Computed values

triclinic Mn6MgBa10O24F2 (P1) by r2SCAN+U shifted to the HSE06 gap => n(589 nm) nearly ⊥ bc 1.93, index of refraction at 11° to the b-axis for a wavelength of 589 nm 1.94, refractive index (589 nm, nearly ⊥ ab plane) 1.97
Cu6SnWSe8 (F-43m), Mg on Cu's site by r2SCAN with HSE06 band edges (remark: further charges may be stable) => (+/0) CTL above the VBM 0.85 eV, (+/0) CTL below the CBM 0.21 eV
monoclinic InB5P3As3 (Cm) by GFN1-xTB (tight binding) (remark: doubtful: it relaxed to a cell whose proportions differ from the given one's by over 8%) => mean density of states in a window of roughly ±0.4 eV centred on EF 0.227 states/eV per atom
FeMnAl2 (P4/mmm), neutral Al-on-Mn antisite, 32-atom cell, from the pure elements by DFT-r2SCAN (remark: doubtful: the cells may be in different spin or electronic states, so their differences needn't come from the stated change) => E_form -0.87 eV
monoclinic Sn2GeF8 (C2/m) by r2SCAN+rVV10 => mean atoms-in-molecules (AIM) basin volume for Sn 22.4 Å3, mean atoms-in-molecules (AIM) basin volume for Ge 5.5 Å3, mean atoms-in-molecules (AIM) basin volume for F 15.1 Å3
tetragonal ZnPd4Sr2Si3 (P-4m2) by DFT-r2SCAN => Tc (μ* = 0.10) 3.5 K, Tc (μ* = 0.16) 1.8 K
monoclinic RuCa2O5 (P2_1/c) by r2SCAN+rVV10 => V/N 14.1 Å³/atom
Ge (Cmcm) by PET-MAD-S 1.6 (machine-learned potential) => V/N 23.0 Å³/atom [lab value: Ge (Fd-3m): volume = 22.64 Å³/atom (298 K, diffraction)]
Cu2ZrTe3 (C2/m) by r2SCAN + spin-orbit coupling (remark: The undoped crystal's own electrons and holes change the coefficient by 10 μV/K or more up to 10¹⁹ per cm³ at 300 K, up to 10²⁰ at 600 K and up to 10²⁰ at 900 K, and the second set's often at heavier doping and lower temperature too. Those values, of which some even have their sign reversed, hang on the overlap, and on giving electrons and holes the same relaxation time. r2SCAN can close a real gap. HSE06 gives these bands a gap of 0.19 eV) => intrinsic σ/τ along the most conductive axis at 300 K 8.9 ×10¹⁸ per Ω m s, intrinsic σ/τ along the most conductive axis at 600 K 15 ×10¹⁸ per Ω m s, intrinsic σ/τ along the most conductive axis at 900 K 21 ×10¹⁸ per Ω m s, electrical conductivity divided by relaxation time (undoped, second-best conducting axis, 300 K) 1.7 ×10¹⁸ per Ω m s, electrical conductivity divided by relaxation time (undoped, second-best conducting axis, 600 K) 2.9 ×10¹⁸ per Ω m s, electrical conductivity divided by relaxation time (undoped, second-best conducting axis, 900 K) 4.5 ×10¹⁸ per Ω m s
γ-indium monoselenide (R3m), Sr replacing In (Sr_In) (site 1 of 2), 1/14 substitution by rVV10 => a-axis lattice constant 4.181 Å, unit-cell parameter c 25.09 Å, avg. dopant–NN distance (4 neighbors) 3.010 Å, change in average atomic volume 2.827 %
tetragonal PtMoNb6 (I4/mmm) by DFT-r2SCAN => DOS at the Fermi level 0.79 per eV per atom
Ti4MnPt5 (Pmmm) by DFT-r2SCAN => net magnetic moment μ 0.13 μB per atom
rhombohedral Zn3HgSTe3 (R3m) by DFT-r2SCAN (remark: doubtful: the gap is so narrow that the bands may be crossed or inverted) => theoretical Eg 0.10 eV
rhombohedral SnY2As (R-3m) by r2SCAN+rVV10 => hyperbolic window width 0.15 eV, interband ε2 averaged over 800–2500 nm 20
Ga2Sn2S5 (Pna21), on the r2SCAN structure by G₀W₀@r2SCAN, plus r2SCAN's shift by spin-orbit coupling => theoretical Eg 2.58 eV [lab value: Ga2Sn2S5 (orthorhombic): band gap = 2.14 eV]
beta1-potassium hexafluorouranate(IV), (10-10) face, 11.3 Å thick layer by HISS => surface ionization potential 6.19 eV
ZnC2S2O6F6 (R-3) by r2SCAN+rVV10 => ΔE(VB1–VB2) 0.08 eV
Ca4Ti4O11 (Pm) by r2SCAN+U => hole mass 7° off [10−1] 5.5 m_e, mh* (∥ b) 5.9 m_e, hole mass 6° off [101] 8.2 m_e
tetragonal HgY5Se4 (I4/m) by r2SCAN+rVV10 => ε2 at 0.5 eV excluding the intraband (Drude) term 27, ε2 at 0.75 eV excluding the intraband (Drude) term 29, ε2 at 1 eV excluding the intraband (Drude) term 25, ε2 at 1.25 eV excluding the intraband (Drude) term 22, ε2 at 1.5 eV excluding the intraband (Drude) term 17, ε2 at 2 eV excluding the intraband (Drude) term 10
tetragonal Ga3CuCo2 (P4/mmm) by DFT-r2SCAN => L* (CIELAB colour) 75, CIE a* 0.00, b* coordinate in CIELAB colour space 6, CIELAB chroma 6
tetragonal InAg2La3 (P4/mmm) by DFT-r2SCAN => compression modulus 53 GPa
hexagonal Ga2S3 (P61), holes by HSE06 + spin-orbit coupling => max. power factor/τ (T = 300 K) 10 ×10¹⁰ W/(m K² s), max. power factor/τ (T = 600 K) 18 ×10¹⁰ W/(m K² s), max. power factor/τ (T = 900 K) 20 ×10¹⁰ W/(m K² s)
Ni8GaAs2 (Immm) by DFT-r2SCAN => Ni 3d electron count per atom (filled states) 8.9, mean energy of the filled nickel 3d states measured from the Fermi level -2.05 eV, Ga 4s electron count per atom (filled states) 1.3, mean energy of the filled gallium 4s states measured from the Fermi level -7.96 eV, Ga 4p electron count per atom (filled states) 2.6, mean energy of the filled gallium 4p states measured from the Fermi level -4.23 eV
triclinic C30H22N4O8 (P-1) by r2SCAN+rVV10 => shear modulus of elasticity 10.0 GPa, E 26.4 GPa, Poisson's ratio ν 0.32, ρ_calc 1.59 g/cm³, hydrostatic bulk modulus 16.7 GPa, AU 13